DFT results

| Compound | Symmetry | System | observed | Functional | Result |
|---|---|---|---|---|---|
| disodium telluride | Fm-3m | at 2 GPa | Na2Te (Fm-3m) at ambient pressure: volume 32.60 Å³/atom (diffraction) | r2SCAN+D3(BJ) | cell volume per atom 28.5 A^3/atom |
| Bi1 Li1 Rh1 Sc1 | F-43m | - | - | HSE | computed smallest direct gap 0.64 eV |
| Na1 Te2 Zr1 | R-3m | - | - | r²SCAN | maximum local magnetic moment 0.21 Bohr magnetons; volume magnetization μ_0M 0.03 T; magnitude of the spin polarization at the Fermi level 23 %; energy of the lowest non-ferromagnetic order relative to the ferromagnetic state 1 meV per magnetic atom |
| (H3O)SiH3F2 | R3 | - | - | r2SCAN+D3 | net spin moment 0.00 μB per atom |
| WMoS4 | Cm | sheet, 1 layer | - | PET-OMAD-S+D3(BJ) (machine-learned potential) | cleavage energy E_cl 0.90 J/m^2 |
| rutile nickelous fluoride | P4_2/mnm | - | - | GGA-PBE | net spin moment 0.00 μB per atom |
| bcc elemental potassium | - | at 1 GPa | K (bcc, Im-3m) at ambient pressure: resistivity 7 μΩ cm | GGA-PBEsol | room-temperature resistivity 2.0 μΩ-cm |
| B2 Be1 Mg2 Rh5 | P4/mbm | - | - | r²SCAN | solar absorptance α_s (flat surface) 40 %; −Re(ε)/Im(ε) at a wavelength of 633 nm 0.19; optical reflectivity at a wavelength of 633 nm 53 %; visible light transmittance of a film 10 nm thick 33 %; polarised reflectance contrast ΔR at 633 nm 2 points; ω_p,mid/ω_p,max (principal values) 0.51 |
| Pt1 S4 Sn1(110) slab | Imma | 5.1 Å thick | - | PBE0@PBE | computed electronic band gap 1.63 eV |
| alpha-Ti | P63/mmc | - | density 4.5 g/cm³ (α, hexagonal), a = 2.95, c = 4.72 Å | GGA-PBEsol | volumetric mass density 4.764 g/cm3; mean nearest-neighbour distance 2.839 Å; a 2.898 Å; c 4.588 Å; mean Ti-site bond distance (CN = 12) 2.869 Å |
| B2 ScAg | - | at 5 GPa | - | GGA-PBEsol | λ_ep 0.388; electron mean free path λ (300 K) 4.986 nm |
| iron(III) oxyhydroxide | Cmc2_1 | - | FeO(OH) (phase not stated): density 4.26 g/cm³ | r2SCAN+U+rVV10 | volumetric mass density 3.86 g/cm3; decomposition energy ΔE_d (compound minus competing phases) 56 meV per atom |